1. Hg₃IrTm₄ [P4/mmm]: PBEsol, quasi-harmonic to first order, at constant pressure, with the electrons' part, if any molar heat capacity Cp at 300 K using the PBEsol functional 205.6 J/(mol K)
2. Ga₂PtLi [Fm-3m]: PBEsol minimum optical phonon frequency ω_min at the Γ point (imaginary modes negative) 136.2 cm^-1, average linear CTE at 300 K 15.31 ×10⁻⁶ K⁻¹, overall Grueneisen parameter (T = 300 K) 2.004, CP(T = 300 K) 95.08 J/(mol K), entropy at 298.15 K 136.12 J/(mol K)
3. CuCsS [Cmcm]: PBEsol, quasi-harmonic to first order, at constant pressure, with the electrons' part, if any molar heat capacity Cp at 300 K using the PBEsol functional 72.6 J/(mol K)
4. Cs2NaIrI6 [P-3m1], element: Cs: a learned potential, harmonic, on a structure that the potential relaxed and DFT didn't upper-to-lower edge frequency ratio of the lowest phonon band gap (machine-learning potential, 1 if no gap) 1.24, zero-point vibrational energy (ZPVE) from a machine-learning interatomic potential 16.5 meV atom⁻¹, S_vib (298 K, MLIP) 514 J/(mol K), MLIP-predicted mean cesium phonon frequency 46 cm^-1, rms displacement of Cs along one axis at 298 K from a machine-learned potential 0.207 Å
5. TiScO₃ [R3c], double counting: following, kelvin: 600: PBEsol+DMFT at 600 K DMFT magnetic-ion character of the band-edge states (lesser of the two edge values, 0 if there is no gap or a broad band defines it) 0.0 %, electronic heat capacity coefficient by DMFT 38.0 mJ/(mol K²)
6. KNaCl2 [Imma], element: Na: a learned potential, harmonic, at constant volume, on a structure that the potential relaxed and DFT didn't harmonic phonon heat capacity at 298 K calculated with a machine-learned potential 96.0 J/(mol K)
7. HgCs₂O₂ [I4/mmm]: PBEsol minimum optical phonon frequency ω_min at the Γ point (imaginary modes negative) 47.34 cm^-1, average linear CTE at 300 K 30.66 ×10⁻⁶ K⁻¹, basal-plane linear expansion coefficient α⊥ at 300 K 45.30 ×10⁻⁶ K⁻¹, overall Grueneisen parameter (T = 300 K) 1.543, CP(T = 300 K) 118.95 J/(mol K), entropy at 298.15 K 220.55 J/(mol K)
8. trigonal lithium hexafluorozirconate (Li2ZrF6): PBEsol, harmonic, at constant volume constant-volume heat capacity at 298 K (PBEsol, harmonic approximation) 188.1 J/(mol K)
9. ScAlN2 [P-4m2]: PET-OMAD-S (machine-learned potential) minimum optical phonon frequency ω_min at the Γ point (imaginary modes negative) 267.3 cm^-1, average linear CTE at 300 K 3.693 ×10⁻⁶ K⁻¹, overall Grueneisen parameter (T = 300 K) 0.787, CP(T = 300 K) 69.44 J/(mol K), entropy at 298.15 K 55.44 J/(mol K)
10. GdCN₂F [Cmcm]: harmonic phonons (r2SCAN, with PBEsol's Born charges) r2SCAN vibrational entropy at 298 K 97.5 J/(mol K), DFT (r2SCAN) frequency of the lowest-lying period-doubling lattice mode (imaginary taken as negative) 56 cm^-1, highest Γ-point phonon frequency without LO-TO splitting (r2SCAN) 2094 cm^-1, mean vibrational frequency from the r²SCAN functional 495 cm^-1, r2SCAN zero-point vibrational energy 92.1 meV atom⁻¹, r2SCAN most negative phonon frequency (0 if no imaginary modes) 0 cm^-1
11. AlSb (aluminum antimonide): PBEsol average linear CTE at 300 K 3.815 ×10⁻⁶ K⁻¹, overall Grueneisen parameter (T = 300 K) 0.478, CP(T = 300 K) 45.64 J/(mol K), entropy at 298.15 K 66.68 J/(mol K); vs lab value: linear thermal expansion coefficient = 4.2 10⁻⁶/K (300 K), Grüneisen parameter = 0.6 (high-temperature value, thermal expansion), heat capacity = 48.4 J/(mol K) (273 K), standard entropy = 15.36 cal/(mol K) (298 K)
12. Hf6RuBi2 [P-62m], element: Ru, at: L: a learned potential, harmonic, at constant volume, on a structure that the potential relaxed and DFT didn't harmonic phonon heat capacity at 298 K calculated with a machine-learned potential 218.7 J/(mol K)
13. Cs2NaBi [F-43m], temperature: 300: PET-OMAD, anharmonic (SCPH), at 300 K (on a structure that the potential relaxed and DFT didn't) V(300 K) from SCPH with an ML potential 42.44 A^3/atom, S_vib (300 K, SCPH, MLIP) 229.6 J/(mol K)
14. BaPo [Fm-3m]: self-consistent phonons (a learned potential corrected by r2SCAN+rVV10, on DFT's structure as the potential relaxed it when warm) onset temperature of phonon stability (SCPH, ML potential corrected to r²SCAN) 0.0 K, lowest static phonon frequency among unit-cell-doubling modes at 300 K from SCPH using an r²SCAN-corrected interatomic potential 34 cm^-1, static SCPH frequency of the lowest zone-center optical mode at 300 K using an r2SCAN-corrected MLIP 83 cm^-1, static frequency of the lowest zone-center optical phonon, if polar, at 300 K (SCPH, r2SCAN-corrected potential) 83 cm^-1, static frequency of the softest supercell mode at 300 K from SCPH with an r2SCAN-corrected MLIP 22 cm^-1, lattice vibrational entropy at T = 300 K (SCPH, ML force field corrected to r2SCAN) 107.4 J/(mol K)
15. SnKSb [P6₃mc]: PBEsol minimum optical phonon frequency ω_min at the Γ point (imaginary modes negative) 29.61 cm^-1, average linear CTE at 300 K 18.78 ×10⁻⁶ K⁻¹, basal-plane linear expansion coefficient α⊥ at 300 K 8.828 ×10⁻⁶ K⁻¹, c-axis coefficient of thermal expansion (CTE) at 300 K 38.69 ×10⁻⁶ K⁻¹, overall Grueneisen parameter (T = 300 K) 1.146, CP(T = 300 K) 74.55 J/(mol K)
16. AuKTe [P6₃/mmc]: r2SCAN+rVV10, harmonic r2SCAN vibrational entropy at 298 K 146.1 J/(mol K), DFT (r2SCAN) frequency of the lowest-lying period-doubling lattice mode (imaginary taken as negative) 23 cm^-1, highest Γ-point phonon frequency without LO-TO splitting (r2SCAN) 140 cm^-1, mean vibrational frequency from the r²SCAN functional 92 cm^-1, r2SCAN zero-point vibrational energy 17.0 meV atom⁻¹, edge wavenumber ratio ν_high/ν_low for the first gap in the r2SCAN lattice vibration spectrum (1 in the absence of a gap) 1.13
17. In2AlP3 [I-4m2]: PBEsol minimum optical phonon frequency ω_min at the Γ point (imaginary modes negative) 63.29 cm^-1, average linear CTE at 300 K 3.944 ×10⁻⁶ K⁻¹, overall Grueneisen parameter (T = 300 K) 0.557, CP(T = 300 K) 132.30 J/(mol K), entropy at 298.15 K 171.48 J/(mol K)
18. AuNaSe [Pnma], element: Na: r2SCAN+rVV10, harmonic edge wavenumber ratio ν_high/ν_low for the first gap in the r2SCAN lattice vibration spectrum (1 in the absence of a gap) 1.27, r2SCAN zero-point vibrational energy 21.2 meV atom⁻¹, r2SCAN vibrational entropy at 298 K 139.5 J/(mol K), centroid of the Na-projected phonon DOS calculated with r2SCAN 127 cm^-1, mean force constant of Na (r2SCAN) 25 N/m, square root of the one-axis MSD of sodium atoms at 0 K calculated with the r²SCAN functional 0.0846 Å
19. brannerite-type ZnV2O6 [C2/m], temperature: 300: self-consistent phonons (a learned potential corrected by PBEsol, on DFT's structure as the potential relaxed it when warm) vibrational entropy at 300 K by SCPH in a potential corrected to PBEsol 171.9 J/(mol K)
20. PaCsSe₃ [P6₃/mmc], element: Cs: PBEsol, harmonic PBEsol first phonon gap edge ratio (upper/lower, 1 if gapless) 1.1, zero-point vibrational energy calculated with PBEsol 18.1 meV atom⁻¹, vibrational entropy at 298 K (PBEsol) 252.5 J/(mol K), average Cs vibrational frequency (PBEsol) 38 cm^-1, mean force constant of Cs (PBEsol) 13 N/m
21. half-Heusler CdLiAs [F-43m]: PET-OMAD-S (machine-learned potential) average linear CTE at 300 K 19.84 ×10⁻⁶ K⁻¹, overall Grueneisen parameter (T = 300 K) 1.524, CP(T = 300 K) 72.03 J/(mol K), entropy at 298.15 K 105.30 J/(mol K)
22. Ti₂NiMgO₆ [R3]: PBEsol, harmonic, at constant volume constant-volume heat capacity at 298 K (PBEsol, harmonic approximation) 187 J/(mol K)
23. Ga₂NP [P3m1]: PET-OMAD-S (machine-learned potential) entropy at 298.15 K 91.40 J/(mol K)
24. fluorite cadmium(II) fluoride (CdF2) [Fm-3m], at p = 5 GPa: PBEsol minimum optical phonon frequency ω_min at the Γ point (imaginary modes negative) 251.1 cm^-1, average linear CTE at 300 K 13.40 ×10⁻⁶ K⁻¹, overall Grueneisen parameter (T = 300 K) 1.852, CP(T = 300 K) 67.50 J/(mol K), entropy at 298.15 K 77.94 J/(mol K); vs lab value: CdF2 (Fm-3m) at ambient pressure: Grüneisen parameter = 2.45, heat capacity = 66.9 J/(mol K) (298.15 K), standard entropy = 77.4 J/(mol K) (single crystal, 298 K); CdF2 (fluorite, Fm-3m) at ambient pressure: linear thermal expansion coefficient = 19 10⁻⁶/K